Computed values

- hexagonal Bi2Cr3O8 [P63mc]: r²SCAN+U magnetization M 0.62 μB/atom
- monoclinic Sr5LaTe6 [C2/m]: r²SCAN+rVV10 magnetization M 0.00 μB/atom
- MnSn2 [Fddd]: r²SCAN magnetization M 0.00 μB/atom
- orthorhombic CsEuZnTe3 [Cmcm]: r²SCAN+rVV10 magnetization M 0.00 μB/atom
- GdPSeS3 [P-1]: r²SCAN+rVV10 magnetization M 0.00 μB/atom
- trigonal Zr3Ti3CN2 [P-31m], superlattice with a 2 + 2 repeat: r²SCAN magnetization M 0.11 μB/atom
- rhombohedral V4GeC2 [R-3m]: r²SCAN magnetization M 0.25 μB/atom
- Gd2PdAuSe5 [P-1]: r²SCAN+rVV10 (remark: the magnetic order is undecided) magnetization M 0.00 μB/atom
- CaCoNb2N4 [Cmcm]: r²SCAN magnetization M 0.00 μB/atom
- tetragonal TiCo2Sn [I4/mmm]: r²SCAN magnetization M 0.50 μB/atom; vs experiment: TiCo2Sn (L2_1 full Heusler, Fm-3m): saturation moment per atom = 0.4875 μB
- K2Mn2(SO4)3 [P213]: r²SCAN+U magnetization M 0.00 μB/atom
- tetragonal ordered PrDyBiO4Br0.5Cl0.5 [P4mm]: r²SCAN (remark: 4f moments left out) magnetization M 0.00 μB/atom
- monoclinic Tl3Pb2Br8 [C2/m]: r²SCAN+rVV10 magnetization M 0.08 μB/atom
- EuVO2(SeO3)2 [P-1]: r²SCAN magnetization M 0.50 μB/atom
- cubic K4AgCd3F12 [Im-3m]: r²SCAN magnetization M 0.00 μB/atom
- rhombohedral Li3CeS3 [R-3]: r²SCAN magnetization M 0.14 μB/atom
- Li2InAlTe4 [I-4]: r²SCAN+rVV10 magnetization M 0.00 μB/atom
- monoclinic TcOCl4 [P21/c]: r²SCAN+rVV10 magnetization M 0.00 μB/atom
- orthorhombic Tl2CuBrCl3 [Immm]: r²SCAN+rVV10 magnetization M 0.00 μB/atom
- tetragonal CuBeSe2 [I-42d]: r²SCAN (remark: the magnetic order is undecided) magnetization M 0.07 μB/atom
- C9H13ClCuN2O3 [P21]: r²SCAN+rVV10 magnetization M 0.03 μB/atom
- NbNi3P3 [Amm2]: r²SCAN+rVV10 magnetization M 0.00 μB/atom
- orthorhombic FePO4 [Pbca]: r²SCAN+U magnetization M 0.00 μB/atom
- orthorhombic BiNi2TiO6 [Pnma]: r²SCAN+U+rVV10 magnetization M 0.00 μB/atom